First-principles data

Task: estimate the r²SCAN result for cubic HgAgAc2 (Fm-3m, no. 225).
Answer: density ρ 9.93 g/cm³, decomposition energy ΔEd (compound minus competing phases) -1 meV per atom, cohesive energy per atom 3.01 eV per atom and N(EF) 0.59 per eV per atom

Q: What does PBE0 give for AlSb (F-43m) (+0.5% biaxial strain in the (001) plane)?
A: The calculated minimum direct band gap is 2.976 eV.
In experiments on unstrained AlSb (F-43m), the smallest direct gap is 2.3 eV.

Task: estimate the r2SCAN+rVV10 result for tetragonal ReO2F2 (P4/mmm, no. 123).
Answer: density ρ 4.69 g/cm³, decomposition energy ΔEd (compound minus competing phases) 66 meV per atom, cohesive energy per atom 5.11 eV per atom and N(EF) 0.19 per eV per atom

Task: estimate the r²SCAN result for tetragonal SnCdS2 (P-4m2, no. 115).
Answer: hole effective mass mh* harmonically averaged over directions 0.771 m0

Q: What does r²SCAN give for orthorhombic NiLiNaH4 (Pmmm, no. 47)?
A: The V/N is 9.8 Å^3/atom.

Task: estimate the PBE+D3(BJ) result for a 2D slab of rhombohedral diantimony triselenide (3 layers).
Answer: cleavage energy 0.42 J m-2

Q: What does HSE give for tetragonal TlRbH2S2 (I4/m, no. 87)?
A: The V/N is 24.1 Å^3/atom.

Task: estimate the r2SCAN+rVV10 result for triclinic AuPb2I7 (P-1, no. 2).
Answer: density ρ 6.48 g/cm³, decomposition energy ΔEd (compound minus competing phases) -4 meV per atom and cohesive energy per atom 2.48 eV per atom

Q: What does rev-vdW-DF2 give for a 2D slab of α-germanium(II) selenide (Pnma, no. 62) (4 layers) (remark: doubtful)?
A: The cleavage energy is 0.45 J m-2.

Q: What does PBE+D3(BJ) give for Hf2TiSe6 (C2/m)?
A: The mean interlayer distance is 6.013 angstrom.

Q: What does r²SCAN give for baddeleyite-type hafnium(IV) oxide(001) surface (5.2 Å film) (remark: doubtful: the cells may differ in a second way, such as a distortion that only some of them made, so their differences needn't come from the stated change)?
A: The valence band maximum below the vacuum level is 7.47 eV.

Q: What does r2SCAN+rVV10 give for triclinic Hg3Rb2Se4 (P-1, no. 2)?
A: The density ρ is 6.65 g/cm³, the decomposition energy ΔEd (compound minus competing phases) is 12 meV per atom and the cohesive energy per atom is 2.34 eV per atom.